Calculated properties

tetragonal Mg14CdZnO16 [P4/mmm]; DFT (r2SCAN); CV,m at 50 K: 26 J/(mol K); CV,m at 100 K: 163 J/(mol K); CV,m at 200 K: 458 J/(mol K); CV,m at 298 K: 605 J/(mol K); CV,m at 600 K: 742 J/(mol K); CV,m at 1000 K: 778 J/(mol K)
Ba2Cu2NiF12 [P-1]; r²SCAN+U; CV,m at 50 K: 75 J/(mol K); CV,m at 100 K: 184 J/(mol K); CV,m at 200 K: 311 J/(mol K); CV,m at 298 K: 364 J/(mol K); CV,m at 600 K: 406 J/(mol K); CV,m at 1000 K: 418 J/(mol K)
alpha-MnTe [P63/mmc]; r²SCAN+rVV10; CV,m at 50 K: 23.6 J/(mol K); CV,m at 100 K: 40.0 J/(mol K); CV,m at 200 K: 47.0 J/(mol K); CV,m at 298 K: 48.6 J/(mol K); CV,m at 600 K: 49.6 J/(mol K); CV,m at 1000 K: 49.8 J/(mol K); vs expt.: heat capacity = 72.3 J/(mol K) (298 K)
rhombohedral CaNi4O8 [R-3m]; r²SCAN+U; CV,m at 50 K: 18 J/(mol K); CV,m at 100 K: 62 J/(mol K); CV,m at 200 K: 161 J/(mol K); CV,m at 298 K: 226 J/(mol K); CV,m at 600 K: 294 J/(mol K); CV,m at 1000 K: 313 J/(mol K)
rhombohedral NiPdF6 [R-3]; r²SCAN+U; CV,m at 50 K: 24.0 J/(mol K); CV,m at 100 K: 71.2 J/(mol K); CV,m at 200 K: 132.0 J/(mol K); CV,m at 298 K: 160.8 J/(mol K); CV,m at 600 K: 188.0 J/(mol K); CV,m at 1000 K: 195.2 J/(mol K)
orthorhombic BaLaAgTe2Se [Cmcm]; r²SCAN+rVV10; CV,m at 50 K: 82.8 J/(mol K); CV,m at 100 K: 125.4 J/(mol K); CV,m at 200 K: 142.8 J/(mol K); CV,m at 298 K: 146.4 J/(mol K); CV,m at 600 K: 148.8 J/(mol K); CV,m at 1000 K: 149.4 J/(mol K)
NaNO2 [Imm2]; DFT (r2SCAN); CV,m at 50 K: 19.2 J/(mol K); CV,m at 100 K: 47.2 J/(mol K); CV,m at 200 K: 66.8 J/(mol K); CV,m at 298 K: 74.0 J/(mol K); CV,m at 600 K: 87.2 J/(mol K); CV,m at 1000 K: 94.0 J/(mol K); vs expt.: heat capacity = 69 J/(mol K) (orthorhombic, 298 K)
triclinic C10H16N2O8 [P-1]; r²SCAN+rVV10; CV,m at 50 K: 79 J/(mol K); CV,m at 100 K: 158 J/(mol K); CV,m at 200 K: 256 J/(mol K); CV,m at 298 K: 335 J/(mol K); CV,m at 600 K: 540 J/(mol K); CV,m at 1000 K: 691 J/(mol K)
tetragonal Mg6CdZnO8 [P4/mmm]; DFT (r2SCAN); CV,m at 50 K: 21 J/(mol K); CV,m at 100 K: 104 J/(mol K); CV,m at 200 K: 248 J/(mol K); CV,m at 298 K: 315 J/(mol K); CV,m at 600 K: 374 J/(mol K); CV,m at 1000 K: 390 J/(mol K)
C12H10MnN4O10 [C2/c]; r²SCAN+rVV10; CV,m at 50 K: 78 J/(mol K); CV,m at 100 K: 174 J/(mol K); CV,m at 200 K: 296 J/(mol K); CV,m at 298 K: 392 J/(mol K); CV,m at 600 K: 618 J/(mol K); CV,m at 1000 K: 762 J/(mol K)
TiMoC2 [R3m]; DFT (r2SCAN); CV,m at 50 K: 2.8 J/(mol K); CV,m at 100 K: 17.2 J/(mol K); CV,m at 200 K: 48.0 J/(mol K); CV,m at 298 K: 67.6 J/(mol K); CV,m at 600 K: 89.2 J/(mol K); CV,m at 1000 K: 95.6 J/(mol K)
orthorhombic Na2PtSe2 [Cmc21]; DFT (r2SCAN); CV,m at 50 K: 46.0 J/(mol K); CV,m at 100 K: 89.0 J/(mol K); CV,m at 200 K: 113.5 J/(mol K); CV,m at 298 K: 119.5 J/(mol K); CV,m at 600 K: 123.5 J/(mol K); CV,m at 1000 K: 124.0 J/(mol K)
Ba2Fe2OS2F2 [I4/mmm]; DFT (r2SCAN); CV,m at 50 K: 54.9 J/(mol K); CV,m at 100 K: 127.8 J/(mol K); CV,m at 200 K: 187.2 J/(mol K); CV,m at 298 K: 206.1 J/(mol K); CV,m at 600 K: 219.6 J/(mol K); CV,m at 1000 K: 222.3 J/(mol K)
rhombohedral Te [R-3]; r²SCAN+rVV10; CV,m at 50 K: 15.2 J/(mol K); CV,m at 100 K: 21.5 J/(mol K); CV,m at 200 K: 24.0 J/(mol K); CV,m at 298 K: 24.5 J/(mol K); CV,m at 600 K: 24.8 J/(mol K); CV,m at 1000 K: 24.9 J/(mol K); vs expt.: Te (γ-Se type, P3121): heat capacity = 25.6 J/(mol K)
monoclinic Ca2FeSbO6 [P21/c]; r²SCAN+U; CV,m at 50 K: 21 J/(mol K); CV,m at 100 K: 76 J/(mol K); CV,m at 200 K: 156 J/(mol K); CV,m at 298 K: 195 J/(mol K); CV,m at 600 K: 233 J/(mol K); CV,m at 1000 K: 243 J/(mol K)
tetragonal Tm2Ge2O7 [P41212]; DFT (r2SCAN); CV,m at 50 K: 35 J/(mol K); CV,m at 100 K: 92 J/(mol K); CV,m at 200 K: 165 J/(mol K); CV,m at 298 K: 205 J/(mol K); CV,m at 600 K: 251 J/(mol K); CV,m at 1000 K: 265 J/(mol K); vs expt.: heat capacity = 235.1 J/(mol K) (polycrystal, 298 K, DSC at 350-1000 K)